Simulation summary

| crystal | symmetry | measured | theory | remark | K/G | compressional wave velocity [km s⁻¹] | S-wave velocity V_S [km s⁻¹] | Debye velocity [km s⁻¹] | Debye temperature θ_D [K] | amorphous limit of the lattice thermal conductivity [W/mK] |
|---|---|---|---|---|---|---|---|---|---|---|
| CaLa2CoBi | P4/mmm, tetragonal | - | r²SCAN+rVV10 | metallic, and in good metals electrons carry most of the heat | 1.54 | 3.74 | 2.21 | 2.45 | 238 | 0.49 |
| Ta4NiAs | I422 | - | r2SCAN | metallic, and in good metals electrons carry most of the heat | 1.75 | 5.25 | 2.99 | 3.32 | 393 | 0.98 |
| TaPt5 | Cmmm, orthorhombic | - | r2SCAN | metallic, and in good metals electrons carry most of the heat | 2.99 | 4.33 | 2.08 | 2.34 | 279 | 0.76 |
| CuGe12Si16P3 | P1, triclinic | - | r2SCAN | - | 1.39 | 6.74 | 4.08 | 4.51 | 489 | 1.1 |
| Ti4AlC2 | Cmcm, orthorhombic | - | r2SCAN | metallic, and in good metals electrons carry most of the heat | 1.46 | 8.62 | 5.16 | 5.71 | 719 | 1.9 |
| Ba2ScVO6 | Fm-3m, cubic | - | r2SCAN | - | 1.59 | 7.13 | 4.17 | 4.62 | 585 | 1.6 |
| Er3GaS6 | Cmc2_1, orthorhombic | - | r2SCAN | - | 2.09 | 4.58 | 2.48 | 2.76 | 293 | 0.67 |
| HfPd4In3 | I4/mmm | - | r2SCAN | metallic, and in good metals electrons carry most of the heat | 3.08 | 4.24 | 2.02 | 2.27 | 261 | 0.68 |
| Ba3LaYS6 | R-3c | - | r²SCAN+rVV10 | - | 1.70 | 4.51 | 2.59 | 2.87 | 281 | 0.58 |
| Ca5Zn6 | Cmmm | - | r2SCAN | metallic, and in good metals electrons carry most of the heat | 2.45 | 3.96 | 2.03 | 2.28 | 232 | 0.52 |
| La2RhAu3Zn4 | P-4m2 | - | r2SCAN | metallic, and in good metals electrons carry most of the heat | 5.44 | 3.47 | 1.33 | 1.51 | 166 | 0.46 |
| Ni2Si(P2O7)2 | C2/c, monoclinic | - | r²SCAN+U | - | 1.48 | 6.71 | 4.00 | 4.43 | 580 | 1.6 |
| SrMg6Ge2 | P4/mmm | - | r2SCAN | metallic, and in good metals electrons carry most of the heat | 1.38 | 5.42 | 3.29 | 3.63 | 380 | 0.82 |
| iron thiogallate (FeGa2S4) | I-42m, tetragonal | - | r2SCAN | - | 1.68 | 4.94 | 2.85 | 3.16 | 341 | 0.78 |
| Ti4AsTe5 | C2/m, monoclinic | - | r2SCAN | metallic, and in good metals electrons carry most of the heat | 1.47 | 4.06 | 2.43 | 2.69 | 276 | 0.59 |
| Ca2Zn | C2/m, monoclinic | - | r2SCAN | metallic, and in good metals electrons carry most of the heat | 2.64 | 3.80 | 1.91 | 2.14 | 201 | 0.42 |
| neodymium(III) oxide (Nd2O3) | Ia-3, cubic | - | r2SCAN | - | 2.53 | 5.60 | 2.85 | 3.19 | 368 | 0.94 |
| HfZrBi4 | I422, tetragonal | - | r²SCAN+rVV10 | metallic, and in good metals electrons carry most of the heat | 2.11 | 3.41 | 1.83 | 2.05 | 206 | 0.45 |
| PdCu2Zn | P4/mmm, tetragonal | - | r2SCAN | metallic, and in good metals electrons carry most of the heat | 2.45 | 5.04 | 2.59 | 2.90 | 370 | 1.0 |
| HoPdZn | P-62m | - | r2SCAN | metallic, and in good metals electrons carry most of the heat | 3.73 | 3.73 | 1.66 | 1.87 | 208 | 0.55 |
| BaAg2SnSe4 | Ama2, orthorhombic | BaAg2SnSe4 (I222): longitudinal speed of sound = 2736 m/s, or 2.736 km/s, transverse speed of sound = 1444 m/s, Debye temperature = 160 K (polycrystal, calorimetric, Cp/T against T^2) | r²SCAN+rVV10 | - | 2.41 | 3.28 | 1.70 | 1.90 | 185 | 0.40 |
| La8Ge5S | I-4 | - | r2SCAN | metallic, and in good metals electrons carry most of the heat | 2.07 | 3.76 | 2.04 | 2.28 | 221 | 0.46 |
| Sr2CuMnO3S | P4/nmm, tetragonal | - | r2SCAN | - | 1.81 | 5.77 | 3.26 | 3.62 | 441 | 1.1 |
| rock-salt MgSe | Fm-3m | - | r2SCAN | - | 1.42 | 5.54 | 3.33 | 3.69 | 401 | 0.91 |
| Ca2Ni7AlP3 | I-4m2, tetragonal | - | r2SCAN | metallic, and in good metals electrons carry most of the heat | 2.29 | 6.27 | 3.29 | 3.68 | 458 | 1.2 |
| alpha-eucryptite (LiAlSiO4) | - | - | r2SCAN | - | 1.95 | 7.90 | 4.36 | 4.86 | 646 | 1.8 |
| Zr2CoNiSb2 | I-42d, tetragonal | - | r2SCAN | metallic, and in good metals electrons carry most of the heat | 1.84 | 5.49 | 3.08 | 3.43 | 384 | 0.92 |
| Mo4SiB | P4/mcc | - | r2SCAN | metallic, and in good metals electrons carry most of the heat | 1.89 | 7.32 | 4.08 | 4.54 | 571 | 1.5 |
| Ba2SbAs | Cm, monoclinic | - | r²SCAN+rVV10 | - | 1.90 | 3.29 | 1.83 | 2.04 | 183 | 0.35 |
| Eu2H3Cl | P-3m1 | - | r2SCAN | - | 1.56 | 3.68 | 2.16 | 2.40 | 284 | 0.71 |
| Nb3S4 | C2/m, monoclinic | - | r2SCAN | - | 1.67 | 6.08 | 3.51 | 3.89 | 442 | 1.1 |
| Ba(NO3)Cl | Pnma, orthorhombic | - | r2SCAN | - | 2.26 | 3.83 | 2.02 | 2.26 | 264 | 0.68 |